The ionization energy of the antimony atom is 831 kJ/mol.

For tellurium, the ionization energy is 869 kJ/mol.

The element iodine has an ionization energy of 1008 kJ/mol.

The ionization energy of xenon is 1170 kJ/mol.

In the gas phase, cesium has an ionization energy of 376 kJ/mol as a free atom.

The ionization energy of barium is 503 kJ/mol.